First-principles data

We ran HSE on Li2PdH6 in Fm-3m and found that its computed smallest direct gap is 4.83 eV. When BaLa2MnS5 in I4/mcm is calculated with r²SCAN, the magnetic moment is 0.0 Bohr magnetons per atom. When β-molybdenum monoboride is calculated with RPBE, the V/N is 11 Å^3/atom. In the lab, MoB (I41/amd) shows a volume of 10.23 Å³/atom (diffraction). We ran a learned potential, on a structure that the potential relaxed and DFT didn't on CsCd2 in Imma and found that its volume after relaxation with a machine-learning interatomic potential instead of DFT is 35.38 Å^3/atom, its MLFF formation energy E_form of the MLFF-optimised structure without DFT re-optimisation is 0.009 eV per atom and its MLP-predicted formation energy with respect to competing phases for a structure relaxed by the MLP only, without DFT is 61 meV atom⁻¹. When AcNiO3 in Pm-3m is calculated with r²SCAN, the density is 9.40 g/cm3, the energy above the convex hull of competing phases is -132 meV atom⁻¹, the E_coh is 5.82 eV per atom and the electronic density of states at the Fermi level N(EF) is 0.11 per eV per atom. When BaMnSiO4 in P6_3 is calculated with GGA-PBE, the computed band gap is 2.0 eV. We ran r²SCAN on AcTeSe in P4/nmm (wavelength: 1064, thickness: 10) and found that its CIELAB a* is 33, its b* color value (+ yellow, − blue) is 26, its CIELAB chroma C*ab is 42, its integrated solar absorptance A_sol of an optically flat surface is 48 %, its visible light transmittance of a film 10 nm thick is 90 % and its energy width of the hyperbolic regime is 1.85 eV. We ran r²SCAN on Li3MnN2 in I-42d and found that its computed band gap is 0.2 eV. We ran rev-vdW-DF2 on ZrSiTe in P4/nmm and found that its density is 6.31 g/cm3, its energy above the convex hull of competing phases is -48 meV atom⁻¹ and its electronic density of states at the Fermi level N(EF) is 0.15 per eV per atom. In experiments on it, the density is 6.309 g/cm³ (tetragonal, X-ray density from lattice parameters). When Li5Co2F12 in P312 is calculated with r²SCAN+U, the formation energy is -2.6 eV per atom. We ran r²SCAN+rVV10 on NaCuSc2S4 in Cmcm and found that its density is 3.38 g/cm3 and its E_coh is 5.00 eV per atom. We ran GGA-PBEsol on Li5Zr2 in R-3m and found that its V/N is 19 Å^3/atom.